With r2SCAN+rVV10, we obtain for amorphous Si15Ge12Te38Se35 (remark: a learned potential made the glass) a mean Born charge (Ge) of 2.07 e, a mean Born charge (Se) of -1.40 e, a mean Born charge (Si) of 2.36 e and a mean Born charge (Te) of -0.31 e.

With DFT (r2SCAN), we obtain for vacancy-ordered double perovskite cesium hexachlorohafnate (remark: without LO-TO splitting) a top optical phonon of 329 cm-1.

With DFT (r2SCAN), we obtain for Pd₃Ti₃GeSi₂ (P6̄2m, No. 189) a unscreened plasma energy of free electrons of 1.59 eV, a least unscreened plasma energy over polarisations of 1.33 eV, a lowest plasmon of 17.94 eV, a sunlight absorbed by an opaque piece of 45 %, a daylight through a 10 nm film of 24 % and a width of hyperbolic range of 0.00 eV.

With GW (G0W0@HSE06), we obtain for Cu₂Bi₂O₂TeS (P4mm, No. 99) a quasiparticle weight at valence top of 0.78 and a quasiparticle weight at conduction bottom of 0.80.

With DFT (r2SCAN), we obtain for GaNi₃Ca₂Ge₄ (P4̄m2, No. 115) a quadrupole coupling size (Ga) of 10.5 MHz and a highest NQR line (Ga) of 5.27 MHz.

With DFT (r2SCAN), we obtain for Dy₂O₂CN₂ (P3̄m1, No. 164) (temp. 300 K) a lattice thermal conductivity of 9.2 W/(m K), an isotopically pure lattice thermal conductivity of 9.2 W/(m K), a lattice thermal conductivity in 100 nm grains of 6.4 W/(m K), a lattice thermal diffusivity of 4.2 mm²/s, an isochoric heat capacity of 2.17 MJ/(m³ K) and a heat capacity weighted anharmonic linewidth percent of frequency of 1.8.

Calculations on zinc antimonate (P3̄1m, No. 162) with PET-OMat-S (machine-learned potential) yield a volume of 12.2 Å³/atom. As measured, ZnSb2O6 (P42/mnm) has a volume of 11.19 Å³/atom (diffraction).

With DFT (r2SCAN), we obtain for BiRh₇ (Fm3̄m, No. 225) a shear modulus of 113 GPa, a Young's modulus of 293 GPa, a Poisson ratio of 0.29, a density of 13 g/cm³, a hydrostatic bulk modulus of 237 GPa and a universal anisotropy index of 0.41.

With r2SCAN+rVV10, we obtain for TlWOBr₄ (C2/m, No. 12) (remark: without LO-TO splitting) a top optical phonon of 458 cm-1.

Calculations on PdScGe (P6̄m2, No. 187) with DFT (r2SCAN) yield a plasma frequency of 4.74 eV, a rms Fermi velocity of 5.70 ×10⁵ m/s, a resistivity times mean free path of 13.7 ×10⁻¹⁶ Ω m², a lowest plasma frequency of 3.73 eV, a highest plasma frequency of 6.29 eV and a resistivity times mean free path along best axis of 7.33 ×10⁻¹⁶ Ω m².

With DFT (PBEsol), we obtain for the (101̄1) surface of ruthenium metal (8.2 Å thin film) a surface energy of 3.39 J/m2.

With r2SCAN+U, we obtain for Na2UV2O6 (C2/m) an effective density of valence states at 300 K of 2.3e+20 per cm³, a distance to the next valence band of its spin of 0.44 eV and a distance to the valence top of the other spin of 2.69 eV.

Calculations on Bi₂AuAgBa₂ (P6̄m2, No. 187) with r2SCAN+rVV10 yield a colour CIELAB (L*) of 78, a colour CIELAB (a*) of -2, a colour CIELAB (b*) of 11 and a colour CIELAB (C*) of 11.

Calculations on Cd3Al2Se6 (R3) (on the lattice of Zn3Al2Se6) with AM05 yield a calculated smallest direct gap of 1.724 eV.

With r2SCAN+rVV10, we obtain for Ni₂Sr₂Si (R3̄m, No. 166) a mean Bader basin volume (Ni) of 18.4 Å³ and a mean Bader basin volume (Si) of 19.0 Å³.

Calculations on the (103) surface of Sn₄SrTe₅ (Immm, No. 71) (terminated by half a plane of SrTe, with SnTe beneath) with r2SCAN+rVV10 yield a calculated gap at face of 0.50 eV.

With DFT (r2SCAN), we obtain for MgHfGa6 (P4/mmm) a plasma frequency of 6.13 eV, a rms Fermi velocity of 8.42 ×10⁵ m/s, a resistivity times mean free path of 12.0 ×10⁻¹⁶ Ω m², a lowest plasma frequency of 6.03 eV, a highest plasma frequency of 6.33 eV and a resistivity times mean free path along best axis of 11.4 ×10⁻¹⁶ Ω m².

With evGW0@r2SCAN, we obtain for C6H12S2 (P-1) (at 1 GPa) a calculated smallest direct gap of 5.173 eV.

With DFT (r2SCAN), we obtain for In₂Ti₂Mg (P4/mbm, No. 127) a states at the Fermi level per eV per atom of its element (Ti 3d) of 1.13, a states at the Fermi level per eV per atom of its element (In 5s) of 0.006 and a states at the Fermi level per eV per atom of its element (In 5p) of 0.19.

With DFT (r2SCAN), we obtain for Mn5Al2B2 (Cmce) an elastic constant (C11) of 202 GPa, an elastic constant (C12) of 79.4 GPa, an elastic constant (C13) of 78.2 GPa, an elastic constant (C22) of 281 GPa, an elastic constant (C23) of 19.9 GPa and an elastic constant (C33) of 265 GPa.

Calculations on a neutral O vacancy (site 3 of 3) in LiBa5Nb4O15 (R-3m) (25-atom cell) with HISS yield a density of states within about 0.4 eV of the Fermi level of 0.128 states/eV per atom.

Calculations on PdYbAs (P6̄2m, No. 189) with DFT (r2SCAN) yield a resistivity times mean free path along worst axis of 29.9 ×10⁻¹⁶ Ω m² and a spin polarisation of current of 34 %.

Calculations on SnCa₅Te₆ (C2/m, No. 12) with r2SCAN+rVV10 yield a rms displacement at 298 K (Te, a) of 0.105 Å, a rms displacement at 298 K (Te, b) of 0.105 Å and a rms displacement at 298 K (Te, c) of 0.106 Å.

Calculations on zircon-type CrLuO₄ (nonmagnetic calculation) with optPBE-vdW yield a density of states within about 0.4 eV of the Fermi level of 0.781 states/eV per atom.

With DFT (r2SCAN), we obtain for InCuNiMg (F4̄3m, No. 216) an electrons per atom (filled shells, Ni 3d) of 9.1, a band centre from the Fermi level (filled shells, Ni 3d) of -1.54 eV, an electrons per atom (filled shells, Cu 3d) of 9.8, a band centre from the Fermi level (filled shells, Cu 3d) of -3.43 eV, an electrons per atom (filled shells, In 5s) of 1.4 and a band centre from the Fermi level (filled shells, In 5s) of -6.52 eV.

Calculations on PdZrGe (Pnma, No. 62) with DFT (r2SCAN) yield a smallest cell that fits diamond(001) within 2% of 158 Å² and a strain at the best simple match to diamond(001) of 10.2 %.

With DFT (r2SCAN), we obtain for STGS (P321, No. 150) an electron Frohlich coupling of 3.27, an electron polaron binding of 185 meV, an electron polaron mass of 1.4 m_e and a mean longitudinal polar phonon of 54 meV.

With DFT (r2SCAN), we obtain for Y₂VO₈P (I4̄m2, No. 119) an elastic constant (C11) of 256 GPa, an elastic constant (C12) of 40.7 GPa, an elastic constant (C13) of 92.0 GPa, an elastic constant (C33) of 351 GPa, an elastic constant (C44) of 56.5 GPa and an elastic constant (C66) of 17.3 GPa.

Calculations on VTaN₃ (Pnma, No. 62) with DFT (r2SCAN) yield a density of 10.03 g/cm³, an energy above competing phases of 161 meV/atom, a cohesive energy of 6.46 eV/atom and a states at Fermi level of 0.29 per eV per atom.

With r2SCAN with HSE06 band edges, we obtain for the point defect Hᵢ in MgSr₂BaSi₂O₈ (P3̄m1, No. 164) a transition level above valence band (+1/-1) of 4.44 eV and a transition level below conduction band (+1/-1) of 2.22 eV.

Calculations on the (001) surface of germania (C2/m, No. 12) (15.1 Å thin film) with hybrid DFT (HSE06) yield a surface electron affinity of 5.07 eV.

With r2SCAN with HSE06 band edges, we obtain for the point defect F_O in aragonite-type praseodymium borate (crystallographic site 4c, frac. coords. [0.1, 0.25, 0.57]) (remark: 4f levels left out) a transition level above valence band (+1/-1) of 4.57 eV and a transition level below conduction band (+1/-1) of 1.77 eV.